With DFT (r2SCAN), we obtain for LiTl(CO$_3$)$_2$ [R$\bar{3}$] an incompressibility of 71 GPa.
With DFT-PBEsol, we obtain for Y4Bi3As [Pm-3m] an incompressibility of 64 GPa.
As measured, NaH (Fm-3m) has a bulk modulus of 19.4 GPa (powder, high-pressure X-ray diffraction). With DFT-PBE, we obtain for NaH [Fm-3m] an incompressibility of 23 GPa.
Calculations on BAsS$_4$ [I$\bar{4}$] with DFT (r2SCAN) yield an incompressibility of 35 GPa.
Experiment gives GeO2 (rutile type, P42/mnm) a bulk modulus of 250 GPa. With PET-OMAD-S (machine-learned potential), we obtain for GeO$_2$ [I4$_1$/amd] an incompressibility of 176 GPa.
Calculations on Li$_3$Cd [Fm$\bar{3}$m] with PET-OMAD-S (machine-learned potential) yield an incompressibility of 24 GPa.
With DFT (r2SCAN), we obtain for NiRu$_2$Be$_3$ [P6$_3$/mmc] an incompressibility of 223 GPa.
Calculations on CsCd4Sb3 [Cmcm] with r²SCAN+rVV10 yield an incompressibility of 38 GPa.
Calculations on Ta$_2$VN$_3$ [P$\bar{6}$] with DFT (r2SCAN) yield an incompressibility of 299 GPa.
Calculations on B2 ScAg [Pm$\bar{3}$m] with DFT-PBEsol yield an incompressibility of 93 GPa.
Calculations on KMgSb [P4/nmm] with DFT-PBEsol yield an incompressibility of 24 GPa.
As measured, WN (P-6m2) has a bulk modulus of 342 GPa (powder, hydrostatic volume compression). With DFT-PBE, we obtain for delta-WN [P$\bar{6}$m2] an incompressibility of 376 GPa.